| compound | symmetry | case | method | remark | result | experimental value |
|---|---|---|---|---|---|---|
| Li2CoSnO4 | I-4m2 | - | r²SCAN+U | - | calculated lowest direct bandgap 2.22 eV | - |
| TiTa2Al | P4/mmm | - | r²SCAN | - | basal-plane ρλ 9.595 10⁻¹⁶ Ω m²; out-of-plane (c-axis) ρλ product 7.034 10⁻¹⁶ Ω m² | - |
| ZnAl7 | Fm-3m | - | PBEsol, Reuss's bound at 300 K | - | PBEsol Reuss bulk modulus KR at room temperature 74 GPa | - |
| 3R-AgInO2 | - | - | PBEsol | - | Hill-averaged shear modulus GH 31.58 GPa; Young's modulus (Voigt–Reuss–Hill average) 87.38 GPa; c11 172.7 GPa; c12 73.93 GPa; c13 90.44 GPa | - |
| VTc2Rh | Cmcm | - | r²SCAN | - | modulus of elasticity in shear 68 GPa; Young's modulus of elasticity 188 GPa | - |
| antifluorite Li2Se | Fm-3m | - | PBE+D3(BJ) | - | lowest optical-branch frequency at the BZ center (negative for an imaginary mode) 308.0 1/cm | - |
| LaOS | Cmce | - | r²SCAN | - | volumetric mass density 5.29 g/cm3; energy relative to the most stable decomposition products -2 meV per atom; cohesive energy Ec 6.14 eV atom⁻¹ | - |
| FeN | Pm-3m | - | r²SCAN | - | formation enthalpy 0.33 eV atom⁻¹ | - |
| Ba3Ti3O6(BO3)2 | P31m | - | r²SCAN | - | calculated Kane energy at the minimum direct band gap 0.39 eV | - |
| NaBaFe2O6 | P4/mmm | - | r²SCAN | - | magnetic moment 0.78 Bohr magnetons per atom | - |
| rock-salt TlBr | Fm-3m | - | r²SCAN | - | atomic volume 37.3 Å3/atom | TlBr (Pm-3m): volume 31.52 Å³/atom (diffraction) |
| NiMn2Cr2Se6 | R-3 | - | r²SCAN | - | energy gain of noncollinear order over the lowest collinear state 0.0 meV per magnetic atom; frozen-geometry noncollinear (NCL) energy gain 0.0 meV per magnetic atom; E(lowest coplanar or collinear) − E(noncoplanar) 0.0 meV per magnetic atom; E(trial's own order) − E(lowest order found, collinear or not) 0.0 meV per magnetic atom; resultant moment per magnetic site with spin orientations relaxed 2.80 Bohr magnetons; magnetisation with non-collinear order allowed 0.76 T | - |
| NaNiO2 | Pmmn | double counting: following, kelvin: 600 | PBEsol+DMFT at 600 K with no U on the anions, paramagnetic | - | max. long-lived local moment mz (DMFT, PM phase) 0.8 Bohr magnetons; largest instantaneous local magnetic moment along one axis from DMFT 1.33 Bohr magnetons | - |
| NaPdH3 | Pm-3m | - | anisotropic Eliashberg theory in r²SCAN | - | anisotropic Eliashberg Tc (r2SCAN) 0.3 K | - |
| hexagonal MgB2 | - | - | PBE | - | formation enthalpy -0.13 eV atom⁻¹ | formation enthalpy -13.3 kcal/mol (298 K) |
| wurtzite SiC | - | -1.6% (11-20) biaxial strain | PBE0 | - | calculated direct band gap 5.680 eV | unstrained SiC (cubic, F-43m): smallest direct gap 6.0 eV (300 K) |
| Hg2RhTaO6 | R32 | - | HSE06 | - | calculated energy band gap 1.62 eV | - |
| PbF4 | I4/mmm | - | G0W0 with spin-orbit coupling | - | calculated energy band gap 5.02 eV | - |
| SnF2 | Fm-3m | - | LDA | - | total (electronic + ionic) dielectric constant 202.6 | - |
| NaGdBr3Cl | P-1 | - | r²SCAN+rVV10 | - | formation enthalpy -2.12 eV atom⁻¹ | - |
| LiBaSb | P63/mmc | - | HSE06 | - | calculated energy band gap 1.29 eV | - |
| Ca2P2O7 | C2/m | - | r²SCAN | - | volumetric mass density 2.94 g/cm3; energy relative to the most stable decomposition products 15 meV per atom; cohesive energy Ec 5.78 eV atom⁻¹ | Ca2P2O7 (phase not stated): density 3.09 g/cm³ (288 to 298 K) |
| CdVO3Cl | C2/m | - | r²SCAN+rVV10 | - | modulus of elasticity in shear 37 GPa; Young's modulus of elasticity 97 GPa | - |
| Ta2Co5BeB2 | P4/mbm | - | PBE | - | volumetric mass density 10.87 g/cm3; energy relative to the most stable decomposition products 3 meV per atom; cohesive energy Ec 6.20 eV atom⁻¹; density of states at the Fermi level 0.73 per eV per atom | - |
| NaInO2 | R-3m | under uniaxial strain of -2.25% in the [0001] direction | PBE+D3(BJ) | doubtful | directionally averaged hole effective mass (harmonic mean) 1.528 m_0 | - |
| Gd2Sn | P63/mmc | - | r²SCAN | - | formation enthalpy -0.75 eV atom⁻¹ | - |
| Ta3Sb | Pm-3n | - | PBEsol | - | density of states N(E) averaged over approximately EF ± 0.2 eV 0.345 states/eV per atom | - |
| Ba2ZnGe3 | Imm2 | - | PET-OMAD, harmonic (on a structure that the potential relaxed and DFT didn't) | - | wavenumber of the lowest-lying q = 0 optical phonon computed with an ML potential (negative for an unstable mode) -37 1/cm; highest Γ-point phonon frequency without LO-TO splitting (machine-learning potential) 238 1/cm; minimum phonon frequency over cell-doubling q-points with a machine-learned interatomic potential (negative values denote imaginary frequencies) -39 1/cm; imaginary soft-mode frequency from an ML potential (most negative value, 0 if none) -39 1/cm; highest phonon wavenumber calculated with a machine-learning force field 238 1/cm | - |
| GdCu3Al2 | Cmmm | - | r²SCAN | - | volumetric mass density 7.02 g/cm3; energy relative to the most stable decomposition products -24 meV per atom; cohesive energy Ec 4.24 eV atom⁻¹; density of states at the Fermi level 0.39 per eV per atom | - |
| Ir | - | (111)-oriented slab, around 11 Å in thickness | RPBE | - | work function Φ 5.38 eV | - |
| Ti5ON4 | Immm | - | anisotropic Eliashberg theory in r²SCAN | - | anisotropic Eliashberg Tc (r2SCAN) 24.3 K | - |
| TiTaRuAl | P4mm | - | LDA+SOC | doubtful: it includes the strain energy of another functional's geometry | formation enthalpy -0.32 eV atom⁻¹ | - |